First-principles data

With r2SCAN+rVV10, we obtain for CaWO4 (001) (scheelite structure) with a Rh (001) overlayer (remark: this method failed a lab check: a work of adhesion's change between two substrates) a work of separation of 1.01 J/m2, an adhesion work (no more than twice the surface energy of the metal) of 1.01 J/m2 and an equilibrium wetting angle θ_eq of 132 degrees.

Calculations on MnAgO2 in C2/m (300 K) with r2SCAN+U yield a cubic anharmonic force as a percentage of the harmonic force at classical thermal displacements of 17, a % of heat-carrying phonon scattering from 4ph processes of 15 and a 100 × κ_C/(κ_P + κ_C) of 1.

Calculations on BiGd3O7 in Cmcm with r2SCAN and HSE06 yield an ion-clamped dielectric constant of 4.32, a lattice contribution to the permittivity ε_latt of 18.3, a real part of the refractive index of 2.08, a birefringence δ of 0.040, a normal-incidence reflectivity from ε_∞ of 0.123 and an α_e of 19.8 Å³ per formula unit.

Calculations on MgCo2SbO6 in R3 with r2SCAN+U (remark: without LO-TO splitting) yield a top zone-centre optical mode of 684 cm^-1.

Calculations on InIr4MgSc2 in P4/mmm with r²SCAN yield an ε_2 at 0.5 eV excluding the intraband (Drude) term of 16, an ε_2 at 0.75 eV excluding the intraband (Drude) term of 8.7, an ε_2 at 1 eV excluding the intraband (Drude) term of 19, an ε_2 at 1.25 eV excluding the intraband (Drude) term of 37, an ε_2 at 1.5 eV excluding the intraband (Drude) term of 34 and an ε_2 at 2 eV excluding the intraband (Drude) term of 18.

With r2SCAN+rVV10 with HSE06 band edges, we obtain for Cd(0001) on SiC(11−20) (4H structure) an n-type SBH of 1.48 eV.

Calculations on a missing O atom (VO) in Cd(CH4N2S)2(SCN)2·2H2O in P-1 with r2SCAN+rVV10 with HSE06 band edges (remark: further charges may be stable) yield an E(+2/0) - E_VBM of 0.63 eV and an E_CBM - E(+2/0) of 4.10 eV.

Calculations on BiLaRb2Te4 in P2/m with r2SCAN+rVV10 shifted to the HSE06 gap yield a refractive index at 589 nm nearly normal to the ab plane of 2.93, a refractive index at 589 nm in a direction 5° from the a axis of 3.40 and a refractive index along the b axis at 589 nm of 3.58.

With r2SCAN+rVV10, we obtain for Li3NbO4 (100) (I-43m) covered by MgO (100) (Fm-3m) a work of separation of 2.04 J/m2, a shortest nearest-neighbour distance across the interface of 2.01 Å and an interface dipole Δ of -0.311 eV.

Calculations on a neutral Ir vacancy in RuIrO4 in Cmmm (24-atom cell) with r²SCAN yield an electronic DOS in a window of about ±0.4 eV centered on the Fermi energy of 0.514 states/eV per atom.

With r²SCAN, we obtain for ScCm(BO3)2 in R-3 a volume of 11.4 Å³/atom.

With HSE06+SOC, we obtain for In0.4375Al0.375Ga0.1875As/InP on InP(001) an electron barrier from In0.4375Al0.375Ga0.1875As into InP of -0.0859 eV, a hole barrier from In0.4375Al0.375Ga0.1875As into InP of 0.271 eV, a calculated bandgap of In0.4375Al0.375Ga0.1875As of 1.20 eV and a calculated bandgap of InP of 1.38 eV.

With GGA-PBEsol, we obtain for zinc-blende GaN in F-43m (+2% biaxial strain in the (110) plane) (remark: without LO-TO splitting) a top zone-centre optical mode of 522 cm^-1. Experimentally, unstrained GaN (F-43m) has a highest zone-centre phonon of 552 cm⁻¹.

Calculations on SnPb5S6 in P4/mmm with HSE yield a calculated band gap of 0.40 eV.

With r²SCAN, we obtain for Co6AlGe in P4/mmm a bulk modulus B of 196 GPa.

With r²SCAN, we obtain for ordered RhSb0.75As0.25 in Pm a Rh 4d contribution to N(E_F) in states per eV per Rh atom of 0.50, a Sb 5s contribution to N(E_F) in states per eV per Sb atom of 0.062, a Sb 5p contribution to N(E_F) in states per eV per Sb atom of 0.20, an As 4s contribution to N(E_F) in states per eV per As atom of 0.086 and an As 4p contribution to N(E_F) in states per eV per As atom of 0.22.